First-principles data

We ran r²SCAN on UWCN (space group #62) (spin polarization neglected) and found that its cell volume per atom is 12.2 Å3/atom. We ran SevenNet-0 (machine-learned potential) on β-Sn (space group #141) and found that its cell volume per atom is 28.8 Å3/atom. Measurements on Sn (I41/amd) find a volume of 27.05 Å³/atom (diffraction). When tetragonal MgF2 is calculated with PBE, the cell volume per atom is 11.4 Å3/atom. In experiments on it, the volume is 10.87 Å³/atom (diffraction). We ran r²SCAN on Cr6Re5C7 (space group #187) and found that its cell volume per atom is 9.9 Å3/atom.